Calculated properties

We ran PBE+U on CdCl2-type CoCl2 and found that its spin contribution to the Co magnetic moment is 2.63 Bohr magnetons. In experiments on it, the ordered moment is 3 μB (rhombohedral, for Co, neutron diffraction). We ran r²SCAN+D4 on corundum-type Nb2Co4O9 and found that its spin contribution to the Co magnetic moment is 2.52 Bohr magnetons. As measured, it has an ordered moment of 2.32 μB (trigonal, for Co, neutron diffraction).